DFT results

B3 ZnO, under uniaxial strain of +2.4% in the [110] direction / PBEsol / density ρ 5.708 g/cm3 / average distance from each atom to its closest neighbor 1.974 angstrom / shortest center-to-vertex distance in the O coordination polyhedron 1.974 angstrom / longest O bond length in the first coordination shell 1.975 angstrom / average transverse strain -0.932 %; vs measured: unstrained ZnO (zincite, P63mc): density 5.66 g/cm³ (293 K)
RbSb$_{4}$F$_{13}$ [I$\bar{4}$, tetragonal] / HSE06 / calculated E$_{g}$^dir 6.15 eV
Ba$_{3}$V$_{4}$O$_{12}$ [Cmm2, orthorhombic] / r2SCANh / magnetization M 0.00 μB/atom
KSnSb [P6$_{3}$mc, hexagonal] / rev-vdW-DF2 / V/N 37.6 Å^3/atom; vs measured: volume 35.89 Å³/atom (diffraction)
Ca$_{3}$PbS$_{4}$ [Pm$\bar{3}$m, cubic] / PET-OMAD-S (machine-learned potential) / Voigt–Reuss–Hill shear modulus 34.68 GPa / Hill-averaged Young's modulus 86.92 GPa / highest Gamma-point phonon wavenumber of the calculated cell 216.2 cm-1 / excess enthalpy over a mechanical mixture of Fm$\bar{3}$m CaS and Fm$\bar{3}$m PbS 15.77 meV atom⁻¹ / ν$_{H}$ 0.253 / polycrystalline longitudinal sound velocity 5.091 km/s
InS, two-dimensional crystal, parallel bilayer, S-on-S stacking / PBE+D3(BJ) / bilayer binding energy 0.179 J/m^2
CsPdPS$_{4}$ [I4/mcm, tetragonal] / r2SCAN+rVV10 / density ρ 2.99 g/cm3 / signed distance to the hull of all other phases (positive above) 5 meV atom⁻¹ / energy of cohesion 3.75 eV/atom
pyrite-type SiAs2 [Pa-3] / r²SCAN / V/N 18.5 Å^3/atom; vs measured: volume 18.21 Å³/atom (diffraction)
Rb$_{2}$CoBr$_{4}$ [P2$_{1}$/m, monoclinic] / r2SCAN+U / density ρ 3.62 g/cm3 / signed distance to the hull of all other phases (positive above) -14 meV atom⁻¹
Ba$_{2}$NiGe$_{3}$ [P$\bar{6}$2m, hexagonal] / r²SCAN / ΔH$_{f}$ -0.54 eV/atom
Sr$_{5}$SnBr$_{6}$ [C2/m, monoclinic] / r2SCAN+rVV10 / magnetization M 0.00 μB/atom
InVO$_{4}$-III / r²SCAN / density ρ 4.69 g/cm3 / signed distance to the hull of all other phases (positive above) -44 meV atom⁻¹ / energy of cohesion 5.35 eV/atom; vs measured: InVO4 (phase not stated): density 4.61 g/cm³ (crystalline phase)
γ-TiAl [P4/mmm, tetragonal], biaxially strained by +1.5% in the (001) plane / r²SCAN (remark: without LO-TO splitting) / top zone-centre optical mode 313 cm-1
Cu$_{2}$ScInW$_{4}$O$_{16}$ [C2, monoclinic] / PBE (remark: doubtful) / conduction-band effective mass 2.71 m0
AlCl3 [C2/m], nanosheet, 3 layers thick / PET-MAD-S 1.6+D3(BJ) (machine-learned potential) / cleavage energy E$_{cl}$ 0.22 J/m^2
KAgHgSe2 [Cmc21] / r2SCAN+rVV10 / density ρ 6.10 g/cm3 / energy of cohesion 2.65 eV/atom
BaAgP [P$\bar{6}$m2, hexagonal] / HSE06 / magnetization M 0.00 μB/atom
WSiC2 [R3m] / PBEsol / Debye temperature from elastic constants 540.3 K
cubic AlP, under uniaxial strain of +1% in the [111] direction / PBEsol / frequency of the lowest Γ-point optical mode (negative values denote imaginary frequencies) 430.1 cm-1 / orientation-averaged phonon thermal conductivity at 300 K 84.30 W/m·K / phonon thermal conductivity κ$_{ph}$ in the plane normal to c at 300 K 85.49 W/m·K / mean phonon thermal conductivity κ$_{ph}$ at 300 K, excluding phonon-isotope scattering 84.30 W/m·K; vs measured: unstrained AlP (zincblende, F-43m): thermal conductivity 90 W/(m K) (298 K), thermal conductivity 0.9 W/(cm K)
YMnCo$_{4}$ [F$\bar{4}$3m, cubic], double counting: fixed, kelvin: 1200 / PBEsol+DMFT at 1200 K with a fixed double counting / magnetic-ion character at the poorer band edge in DMFT, set to 0 if gapless or if a wide band determines the gap 0.0 %
T′-phase Eu$_{2}$CuO$_{4}$ / r²SCAN / calculated VBM–CBM gap 0.22 eV; vs measured: band gap 1.7 eV
HfZnCd [Pma2, orthorhombic], (2,2) superlattice / PBEsol / density ρ 10.96 g/cm3 / average distance from each atom to its closest neighbor 2.741 angstrom / a-axis length 5.365 angstrom / cell parameter along the b axis 7.528 angstrom / c lattice constant 5.348 angstrom / average distance d$_{avg}$ from Zn to the 6 nearest atoms 2.634 angstrom
Cs2PSe5 [P-1] / r2SCAN+rVV10 / magnetization M 0.00 μB/atom
Zr$_{2}$PNI$_{2}$ [P2$_{1}$/m, monoclinic] / r2SCAN+D4 / conduction-band effective mass 0.47 m0